formula	symmetry	system	theory	remark	result	measured
intermetallic Y₃NbRu₄	P4/mmm, no. 123	-	r²SCAN	-	average QTAIM atomic volume of Y 14.1 Å3; average QTAIM atomic volume of Nb 13.9 Å3; average QTAIM atomic volume of Ru 23.0 Å3	-
intermetallic Ti₂Pd₃Au₄	C2/m, no. 12	-	PBEsol	-	mean density of states in a window of roughly ±0.2 eV centred on EF 0.434 states/eV per atom	-
chalcopyrite MgSiN2	I-42d	+3% uniaxial strain along [110]	GAM	-	strain energy per atom 5.918 meV per atom; tension-positive uniaxial stress 5.937 GPa	-
CsScMo2O8	P-3m1	Mg on Sc's site	r²SCAN with HSE06 band edges	further charges may be stable	acceptor ionization energy (0/-1) 1.41 eV; (0/-1) charge transition level below the CBM 3.80 eV	-
CrNiP	P-62m	-	r²SCAN	-	mean density of states in a window of roughly ±0.2 eV centred on EF 0.337 states/eV per atom; spin polarisation near the Fermi level 34.98 %; maximum local spin moment 3.018 Bohr magnetons	-
ordered ScTe₀.₅S₀.₅	R3m, no. 160	-	r²SCAN	-	K0 86 GPa	-
scandium indium sulfide (Sc₃InS₆)	R3, no. 146	Scᵢ	HSE06	further charges may be stable	(+3/+2) charge transition level above the VBM 1.63 eV; (+3/+2) charge transition level below the CBM 0.77 eV; (+2/+1) charge transition level above the VBM 1.78 eV; (+2/+1) charge transition level below the CBM 0.63 eV	-
IK₂O₆Y	Fm3̄m, no. 225	biaxial ε∥ = +2%, (001) plane	HSE06	-	lowest zone-centre optic mode frequency (negative when imaginary) 111.4 cm⁻¹	-
molybdenum oxide (Mo₄O₁₁)	Pmc2₁, no. 26	-	r²SCAN+U	-	bulk modulus under hydrostatic loading 109 GPa	-
O₆PbRuTe	P312, no. 149	-	SOGGA	-	lowest zone-centre optic mode frequency (negative when imaginary) 81.76 cm⁻¹	-
LaSF(001) (P4/nmm)/BN(0001) (P6₃/mmc) interface	-	-	r²SCAN+rVV10	-	work of separation 0.30 J/m2; d_min (film–substrate) 3.43 angstrom; interface dipole Δ 0.35 eV	-
anatase O₂Ti	I4₁/amd, no. 141	(110) face, t_film = 5.3 Å	WC	-	theoretical bandgap 2.8 eV	bulk O2Ti (anatase, I41/amd): band gap 3.2 eV
GeTe₄Tm₂	Fd3̄m, no. 227	-	r²SCAN+rVV10	-	volume per atom 34 Å3/atom	-
Cu2MgSiSe4	Pmn21	-	HSE06	-	volume per atom 22 Å3/atom	volume 21.98 Å³/atom (293 K, diffraction)
zinc titanium oxide (Zn₂Ti₃O₈)	P4₃32, no. 212	at a temperature of 300 K	r²SCAN	-	median mean free path of heat carriers 140 nm; median group speed of heat-conducting phonon modes 3.6 km/s; median τph (heat carriers) 35 ps	-
Na5ReN4	Pmmn	-	r²SCAN	-	CBM effective mass 1.30 m_0	-
strontium cadmium antimonide (SrCd₂Sb₂)	P3̄m1, no. 164	-	r²SCAN+rVV10	-	theoretical density 6.11 g/cc; signed distance to the hull of all other phases (positive above) -60 meV per atom; atomisation energy per atom 2.68 eV/atom	-
clinopyroxene GeMnO₃	-	-	r²SCAN+U	-	magnetization M 0.0 μB/atom	-
intermetallic CoBe₁₂	I4/mmm, no. 139	-	r²SCAN	-	interband ε2 averaged over 800–2500 nm 26	-
magnesium hafnium boride (MgHfB₄)	P6/mmm, no. 191	-	PBEsol	-	volume per atom 10 Å3/atom	-
intermetallic Ta₄Ru₅Sn	P4/mmm, no. 123	-	r²SCAN	-	N(EF) 0.80 per eV per atom	-
CuGaMg₃Y₃Zn	P6̄, no. 174	-	r²SCAN	-	unscreened free-electron (Drude) plasma energy 3.15 eV; lowest of the three principal unscreened plasma energies 2.58 eV; position of the lowest plasmon resonance 12.50 eV; Q_LSP (−ε′/ε″) at 633 nm 0.31; solar energy absorption of an opaque layer 38 %; T_lum (film thickness 10 nm) 26 %	-
CrGeNaS₃	P2₁/m, no. 11	-	r²SCAN+rVV10	-	magnetization M 0.0 μB/atom	-
P63mc ZnS(10-10) [4H polytype] on Fm-3m GeTe(111)	-	-	r²SCAN+rVV10	-	work of separation 0.453 J/m2; d_min (film–substrate) 2.42 angstrom; interface dipole Δ 0.721 eV	-